According to r²SCAN, CsSc6Se8 (space group P2/m) has a volume per atom of 26 Å³ per atom. At the HSE06 level, SnSi$_7$ (space group Cm, monoclinic) ((001)-plane biaxial strain: +1.6%) shows a volume per atom of 22 Å³ per atom. According to r2SCAN+rVV10, BaSr$_2$Ge$_4$Se (space group I4/mcm, tetragonal) has a volume per atom of 28 Å³ per atom. At the r2SCAN+rVV10 level, C$_8$H$_{12}$O$_2$ (space group P$\bar{1}$, triclinic) shows a volume per atom of 8 Å³ per atom. Experimentally, C8H12O2 (P-1) has a volume of 8.52 Å³/atom (200 K, diffraction). At the LDA level, WIr$_2$Co (space group I4/mmm, tetragonal) (FM configuration) (remark: doubtful) shows a volume per atom of 13 Å³ per atom. According to r²SCAN, Sr$_2$GeO$_3$ (space group P2$_1$/c, monoclinic) has a volume per atom of 16 Å³ per atom. According to r²SCAN, MgInAlSiO$_6$ (space group R3, rhombohedral) has a volume per atom of 9 Å³ per atom. According to r²SCAN, MgHf2Ti3N6 (space group C2/m) has a volume per atom of 10 Å³ per atom. According to MACE-MPA-0 (machine-learned potential), ZnTa$_2$O$_6$ (space group Imm2, orthorhombic) has a volume per atom of 12 Å³ per atom. In the lab, ZnTa2O6 (Pbcn) shows a volume of 11.32 Å³/atom (diffraction). At the r²SCAN level, Mg4Te3Se (space group Pmn21) shows a volume per atom of 32 Å³ per atom. According to r2SCAN+rVV10, WMoC (space group Pca2$_1$, orthorhombic) has a volume per atom of 12 Å³ per atom. At the r²SCAN level, Lu$_3$Si$_7$ (space group Cmmm, orthorhombic) shows a volume per atom of 18 Å³ per atom. At the PET-OMat-S (machine-learned potential) level, Ti$_2$PSb (space group P6$_3$/mmc, hexagonal) (ε_[11$\bar{2}$0] = +2%, uniaxial) shows a volume per atom of 18 Å³ per atom. At the r2SCAN+rVV10 level, triclinic C6H6AgN3O5 (space group P-1, triclinic) shows a volume per atom of 9 Å³ per atom. In experiments on it, the volume is 9.90 Å³/atom (173 K, diffraction). At the r²SCAN level, BaNi$_2$P$_2$ (space group I4/mmm, tetragonal) (P = 4.5 GPa) shows a volume per atom of 17 Å³ per atom. According to r²SCAN, BaPtCuAl$_5$ (space group Imm2, orthorhombic) has a volume per atom of 19 Å³ per atom. According to r²SCAN, K$_2$MgPt$_2$O$_6$ (space group C2/m, monoclinic) has a volume per atom of 14 Å³ per atom. According to revPBE, PtS (space group P42/mmc) has a volume per atom of 19 Å³ per atom. When it is measured, the volume is 18.36 Å³/atom (diffraction). According to r²SCAN, Bi$_2$InO$_4$F (space group C2/m, monoclinic) ((001)-plane biaxial strain: -1.6%) has a volume per atom of 14 Å³ per atom. At the r²SCAN level, HfMo$_4$C$_5$ (space group R$\bar{3}$m, rhombohedral) shows a volume per atom of 11 Å³ per atom. According to r²SCAN, K2Mg3F8 (space group C2/m) has a volume per atom of 15 Å³ per atom. According to r²SCAN, Zn$_2$Ga$_5$Al$_2$ (space group P$\bar{1}$, triclinic) has a volume per atom of 17 Å³ per atom. According to PBEsol, AgP$_3$O$_6$ (space group P2/m, monoclinic) has a volume per atom of 14 Å³ per atom. According to r²SCAN, Lu$_2$Te$_3$ (space group Fddd, orthorhombic) has a volume per atom of 33 Å³ per atom. At the PET-OMat-S (machine-learned potential) level, SrAl$_2$P$_2$ (space group R$\bar{3}$m, rhombohedral) shows a volume per atom of 23 Å³ per atom. At the PBEsol level, ZB InP shows a volume per atom of 25 Å³ per atom. As measured, it has a volume of 25.03 Å³/atom (diffraction). At the HSE06 level, TlScF$_6$ (space group R$\bar{3}$, rhombohedral) (remark: doubtful: two programs disagree under PBEsol) shows a volume per atom of 17 Å³ per atom. According to r2SCAN+rVV10, C$_{16}$H$_{22}$N$_8$NiO$_{10}$ (space group P$\bar{1}$, triclinic) has a volume per atom of 9 Å³ per atom. According to LDA, K2Te5 (space group C2/m) has a volume per atom of 35 Å³ per atom. According to r²SCAN, Sc$_6$Ge$_2$SbTe$_3$ (space group C2/m, monoclinic) has a volume per atom of 24 Å³ per atom. According to LAK, Ti2Ag (space group I4/mmm) has a volume per atom of 18 Å³ per atom. According to r²SCAN, AgCuF4 (space group P21/c) has a volume per atom of 13 Å³ per atom.